DFT results

crystal; symmetry; system; theory; remark; maximum zone-center phonon frequency (no LO-TO splitting) [1/cm]; measured
Ba3MgGe2; Ibam; -; DFT-r2SCAN; without LO-TO splitting; 214; -
InAlTe3; Cc; -; r2SCAN+rVV10; without LO-TO splitting; 348; -
Ag6In2BiSb; P-6m2; -; MACE-MPA-0 (machine-learned potential); without LO-TO splitting; 139; -
Sr2GaTaO6; I4/m; -; DFT-r2SCAN; without LO-TO splitting; 854; -
Be2CdZn2Te5; I-4m2; -; PET-MAD-S 1.6 (machine-learned potential); without LO-TO splitting; 462; -
Ca2N; R-3m; -; r2SCAN+rVV10; without LO-TO splitting; 423; -
O1-NiO2; P-3m1; +0.8% uniaxial strain along [1-100]; SevenNet-0+D3(BJ) (machine-learned potential); without LO-TO splitting; 525; -
In(TeO3)F; P21/c; -; r2SCAN+rVV10; without LO-TO splitting; 720; -
Sn5GeSi4C2; Cm; -; PET-MAD-S 1.6 (machine-learned potential); without LO-TO splitting; 787; -
C16H10ZnN4O2; P-1; at 2 GPa; r2SCAN+D3(BJ); without LO-TO splitting; 3228; -
Sc3Sn; P6_3/mmc; -; DFT-HSE06; without LO-TO splitting; 256; -
YNi2GeAs; I4mm; on the lattice of YNi2GeP; PET-OMat-S (machine-learned potential); without LO-TO splitting; 286; -
chalcopyrite ZnGeAs2; -; -; DFT-r2SCAN; without LO-TO splitting; 272; highest zone-centre phonon = 276 cm⁻¹ (room-temperature micro-Raman)
cubic Ni3B7O13Cl boracite; -; -; r2SCAN+U; "has imaginary modes; without LO-TO splitting"; 1268; -
tiemannite (HgSe); -; -; RPBE; without LO-TO splitting; 98; highest zone-centre phonon = 133 cm⁻¹ (90 K, Raman scattering)
VWO4; P-1; -; r2SCAN+U; without LO-TO splitting; 808; -
BaAl4Se7; C2/c; -; MACE-MPA-0 (machine-learned potential); without LO-TO splitting; 397; -
LiC2HO2; P-1; +3% uniaxial strain along [100], other dimensions held; DFT-r2SCAN; without LO-TO splitting; 3177; -
GaAl2P3; P3m1; at 1.5 GPa; DFT-PBEsol; without LO-TO splitting; 450; -
W5Ag; Cmmm; +2% biaxial strain in the (001) plane, other dimensions held; MACE-MPA-0 (machine-learned potential); without LO-TO splitting; 146; -
KErO2; R-3m; -; DFT-r2SCAN; without LO-TO splitting; 496; -
Zn2LaSi2; P4/mmm; -; WC; without LO-TO splitting; 442; -
Hf2ZrS2Se4; C2/m; -; rVV10; without LO-TO splitting; 294; -
Cs2PoBrCl5; I4mm; +2% biaxial strain in the (100) plane; DFT-PBEsol; without LO-TO splitting; 271; -
Sr2ScInS5; Cmc2_1; -; DFT-r2SCAN; without LO-TO splitting; 377; -
Ho2S3; Pnma; -; DFT-r2SCAN; without LO-TO splitting; 348; -
Y3ScO6; R-3; -; DFT-r2SCAN; without LO-TO splitting; 636; -
In3Al2P4Sb; R3m; on the lattice of In3Ga2P4Sb; DFT-PBEsol; without LO-TO splitting; 415; -
4Hb-TaS2; -; -; r2SCAN+D3(BJ); without LO-TO splitting; 398; TaS2 (2H, P63/mmc): highest zone-centre phonon = 400 cm⁻¹ (Raman spectroscopy)
ScCo4Sn2Ge4; I-42m; -; PET-OMat-S (machine-learned potential); without LO-TO splitting; 313; -
Ta3WAs4; C2; -; DFT-r2SCAN; without LO-TO splitting; 277; -
Zn2OF2; Ibam; -; DFT-r2SCAN; "has imaginary modes; without LO-TO splitting"; 685; -